1. CoGeMn2 (space group P4/mmm): HSE12 (remark: doubtful: it relaxed to a cell whose proportions differ from the given one's by over 8%) total magnetic moment per atom 2.6 Bohr magnetons per atom; vs measured: CoGeMn2 (F-43m): saturation moment per atom = 0.7475 μB (polycrystal, 5 K, SQUID)
2. Er2V2O7 (space group Fd-3m): DFT (r2SCAN) (remark: 4f moments left out) total magnetic moment per atom 0.2 Bohr magnetons per atom
3. Au2MgMnN2Pt4 (space group I4/mmm), on the lattice of MgMnNi4Au2N2: DFT (r2SCAN) total magnetic moment per atom 0.4 Bohr magnetons per atom
4. CrMn2Ni (space group Fm-3m), +3.6% biaxial strain in the (001) plane, other dimensions held: PBEsol+SOC (remark: doubtful) total magnetic moment per atom 1.1 Bohr magnetons per atom
5. SrMg30CrO32 (space group P4/mmm): r2SCAN+U total magnetic moment per atom 0.1 Bohr magnetons per atom
6. GaMn2Ni3 (space group Cmmm): DFT (r2SCAN) total magnetic moment per atom 1.6 Bohr magnetons per atom
7. L12 GaNi3: DFT (r2SCAN) total magnetic moment per atom 0.2 Bohr magnetons per atom; vs measured: GaNi3 (Pm-3m): saturation moment per atom = 0.029 μB (doped with 0.1 at.% Fe; printed per Fe atom, magnetization)
8. AlBiO5Sr2 (space group P21): DFT (r2SCAN) total magnetic moment per atom 0.0 Bohr magnetons per atom
9. CoPt2 (space group P-62m), (10-10)-oriented surface, 12.6 Å film: HISS total magnetic moment per atom 1.0 Bohr magnetons per atom
10. Al2Ge (space group Pmma): DFT (r2SCAN) total magnetic moment per atom 0.0 Bohr magnetons per atom
11. Sc2ZrCu3 (space group Cmmm): DFT (r2SCAN) total magnetic moment per atom 0.0 Bohr magnetons per atom
12. CuNiPt10 (space group P2/m): DFT (PBEsol) total magnetic moment per atom 0.1 Bohr magnetons per atom